GGA-PBEsol predicts that AgTaS2 (space group P63/mmc) has a phonon-limited (1/ρ)(dρ/dT) at T = 300 K of 0.34 % per K.
r2SCANh predicts that Ca2CdTeO6 (space group P21/c) has a computed smallest direct gap of 3.73 eV, a computed E_gap with SO coupling of 3.73 eV, a ρ of 5.45 g/cm³ and a formation energy with respect to competing phases of -1 meV per atom. Experiment gives it a band gap of 3.9 eV (powder, diffuse reflectance).
GGA-PBE gives Cu3Co4O12 (space group Im-3) a magnetic moment of 0.31 μB/atom.
HSE predicts that Cs3IO(IO3)2 (space group P1) has a computed Eg of 3.21 eV.
r2SCAN linear response, Monte Carlo gives Ac2Cu2O5 (space group Pbam) a T_N (linear response) of 233 K.
r²SCAN gives NaTiO2 (space group Pmmn) a ρ of 4.05 g/cm³, a cohesive energy per atom of 5.52 eV per atom and a DOS at the Fermi level of 0.167 per eV per atom.
r2SCAN+rVV10 predicts that TlAl2SbO6 (space group C2/m) has a shear modulus of 35 GPa and a tensile modulus of 92 GPa.
r²SCAN predicts that Ca2Hg2Te (space group R-3m) has a magnetic moment of 0.00 μB/atom.